Simulation summary

Task: estimate the TASK result for ordered In0.8Al0.2P in I-4m2.
Answer: calculated energy band gap 2.2 eV
Experiment gives In0.8Al0.2P (P63mc) a band gap of 1.8 eV (nanostructure, 300 K, broad cathodoluminescence peak assigned to the shell).

Q: What does HSE12 give for Ta5Mo in C2/m?
A: The calculated energy band gap is 0.0 eV.

Task: estimate the HSE06 result for Ag2ZrSeS2 in C2/m.
Answer: calculated energy band gap 1.7 eV

Task: estimate the HSE06 result for ZrMo2N3 in R32.
Answer: calculated energy band gap 0.0 eV